{"compound": "AlB2-type YB2", "method": "r²SCAN", "cell volume per atom [Å³ per atom]": 12.1, "measured": "volume = 11.98 Å³/atom (diffraction)"}
{"compound": "CsBTeS", "space_group": "Immm", "method": "r2SCAN+rVV10", "net magnetization [Bohr magnetons per atom]": 0.00}
{"compound": "TaMnFe2", "space_group": "Fm-3m", "method": "r²SCAN", "site magnetic moment (max.) [Bohr magnetons]": 3.06, "magnetisation μ0M [T]": 1.24, "Fermi-level spin polarization magnitude [%]": 50, "energy by which FM order is favored over the best competing order [meV per magnetic atom]": 9.9}
{"compound": "Ba2SrWO6", "space_group": "Fm-3m, No. 225", "method": "DD-r2SCANH with spin-orbit coupling", "DD-r²SCANH Eg(min. direct) − Eg(fundamental) [eV]": 0.05}
{"compound": "MnVCl5", "space_group": "C2/m, No. 12", "method": "r2SCANh", "site magnetic moment (max.) [Bohr magnetons]": 4.44, "magnetisation μ0M [T]": 0.47, "energy by which FM order is favored over the best competing order [meV per magnetic atom]": 1}
{"compound": "Mo", "space_group": "Im-3m", "method": "r²SCAN", "mass per unit volume [g cm⁻³]": 10.19, "energy relative to competing phases [meV per atom]": 2, "E_coh [eV/atom]": 5.63, "DOS at the Fermi level [per eV per atom]": 0.55, "measured": "density = 10220 kg/m³ (>99% pure), cohesive energy = 658 kJ/mol (atomisation enthalpy)"}
{"compound": "B2 PdCu", "space_group": "Pm-3m, No. 221", "method": "r²SCAN", "K0 [GPa]": 174}
{"compound": "Ca2GeO4", "space_group": "Pnma", "method": "DD-r2SCANH with spin-orbit coupling", "computed bandgap energy [eV]": 7.24}
{"compound": "YSc2ZrN4", "space_group": "R3m", "method": "r²SCAN", "net magnetization [Bohr magnetons per atom]": 0.00}
{"compound": "NbVC2", "space_group": "P-6m2", "method": "GGA-PBE", "remark": "doubtful: it includes the strain energy of another functional's geometry", "ΔHf [eV/atom]": -0.37}
{"compound": "CdPd", "space_group": "P-6m2, No. 187", "method": "GGA-PBE", "average DOS within approximately ±0.2 eV of the Fermi level [states/eV per atom]": 0.416, "mean Fermi speed [10⁵ m/s]": 7.760, "free-carrier plasma energy averaged over all directions [eV]": 6.447, "ωp (basal plane) [eV]": 6.158, "ωp ∥ c [eV]": 6.990, "direction-averaged ρλ [10⁻¹⁶ Ω m²]": 10.39}
{"compound": "S3Cl2", "space_group": "C2, No. 5", "method": "r2SCAN+rVV10", "ΔHf [eV/atom]": -0.16}